DFT results

Within r2SCAN, SrZnTeO5 (C2/c) is found to have a clamped-ion dielectric permittivity ε(∞) of 3.61, an ionic part of the relative permittivity of 7.96, a refraction index of 1.90, a refractive index anisotropy (Δn) of 0.054, a below-gap reflectance of 0.096 and a high-frequency polarizability α∞ of 12.0 Å³ per formula unit.

Within r2SCAN and r2SCAN+rVV10, CaIn2Te4 (Cccm) is found to have a clamped-ion dielectric permittivity ε(∞) of 9.00, an ionic part of the relative permittivity of 7.29, a refraction index of 3.00, a refractive index anisotropy (Δn) of 0.562, a below-gap reflectance of 0.250 and a high-frequency polarizability α∞ of 41.2 Å³ per formula unit.

Cl6CrNa3 (P-31c, no. 163) was studied in r2SCAN+U and HSE06, where its clamped-ion dielectric permittivity ε(∞) equals 2.67, its ionic part of the relative permittivity equals 2.54, its refraction index equals 1.63, its refractive index anisotropy (Δn) equals 0.017, its below-gap reflectance equals 0.058 and its high-frequency polarizability α∞ equals 20.6 Å³ per formula unit.

Within HSE06, Li3Zn2SbO6 (C2/m) is found to have a clamped-ion dielectric permittivity ε(∞) of 3.46, a refraction index of 1.86, a refractive index anisotropy (Δn) of 0.139, a below-gap reflectance of 0.090 and a high-frequency polarizability α∞ of 12.4 Å³ per formula unit.

Within HSE06, B2Ba2ClHoO6 (P2_1/m, no. 11) is found to have a clamped-ion dielectric permittivity ε(∞) of 3.01, a refraction index of 1.73, a refractive index anisotropy (Δn) of 0.085, a below-gap reflectance of 0.072 and a high-frequency polarizability α∞ of 18.2 Å³ per formula unit.

Within r2SCAN, Li4Al2Ti5Nb4O25 (P1) is found to have a clamped-ion dielectric permittivity ε(∞) of 4.77, a wavenumber of the softest optical phonon of 54 cm^-1, a highest Γ-point phonon frequency including LO–TO splitting of 1015 cm^-1, a largest principal refractive index of 2.23 and a max. principal BEC of Nb of 9.93 e.

As4CsF13 (I-4, no. 82) was studied in HSE06, where its clamped-ion dielectric permittivity ε(∞) equals 2.22, its refraction index equals 1.49, its refractive index anisotropy (Δn) equals 0.020, its below-gap reflectance equals 0.039 and its high-frequency polarizability α∞ equals 21.1 Å³ per formula unit.

BaCaF7Ga (P2/c, no. 13) was studied in HSE06, where its clamped-ion dielectric permittivity ε(∞) equals 2.21, its refraction index equals 1.49, its refractive index anisotropy (Δn) equals 0.015, its below-gap reflectance equals 0.038 and its high-frequency polarizability α∞ equals 9.54 Å³ per formula unit.

LaPS4 (P2_1/m, no. 11) was studied in r2SCAN and r2SCAN+rVV10, where its clamped-ion dielectric permittivity ε(∞) equals 4.96, its refraction index equals 2.23, its refractive index anisotropy (Δn) equals 0.294, its below-gap reflectance equals 0.145, its high-frequency polarizability α∞ equals 20.4 Å³ per formula unit and its highest polar longitudinal optical phonon frequency equals 632 cm^-1.

strontium titanium oxide (Imma, no. 74) was studied in r2SCAN (remark: has imaginary modes), where its clamped-ion dielectric permittivity ε(∞) equals 5.65, its refraction index equals 2.38, its refractive index anisotropy (Δn) equals 0.003, its below-gap reflectance equals 0.166, its high-frequency polarizability α∞ equals 8.64 Å³ per formula unit and its highest polar longitudinal optical phonon frequency equals 768 cm^-1. As measured, SrTiO3 (Pm-3m) has an electronic permittivity of 5.8 (powder, infrared reflectivity fit). As measured, SrTiO3 (cubic, Pm-3m) has a refractive index of 2.4082 (at 589 nm). As measured, SrTiO3 (phase not stated) has a size of the birefringence of 0.001 (single crystal, 99% 18O-substituted, ferroelectric, approximate low-temperature maximum, zero field, rotating analyzer).

Within r2SCAN and r2SCAN+rVV10, F3InSn (Cm, no. 8) is found to have a clamped-ion dielectric permittivity ε(∞) of 4.31, an ionic part of the relative permittivity of 15.8, a refraction index of 2.08, a refractive index anisotropy (Δn) of 0.112, a below-gap reflectance of 0.122 and a high-frequency polarizability α∞ of 12.0 Å³ per formula unit.

double perovskite CaMoO6Sr2 was studied in HSE06, where its clamped-ion dielectric permittivity ε(∞) equals 4.04, its refraction index equals 2.01, its refractive index anisotropy (Δn) equals 0.019, its below-gap reflectance equals 0.113 and its high-frequency polarizability α∞ equals 16.6 Å³ per formula unit.